Ag1 S2 Y1 [I4₁md]
functional: r2SCANh
volume: 22.0 Å³/atom

α-CsCl [Pm-3m]
functional: DFT (r2SCAN)
volume: 35.5 Å³/atom
lab value: volume 35.04 Å³/atom (diffraction)

zinc-blende CdTe [F-43m], at 4 GPa
functional: r2SCAN+rVV10
volume: 32.2 Å³/atom
lab value: CdTe (F-43m) at ambient pressure: volume 34.01 Å³/atom (diffraction)

uranyl metaborate [C2/c]
functional: HSE06+D3
volume: 12.6 Å³/atom
lab value: volume 12.85 Å³/atom (diffraction)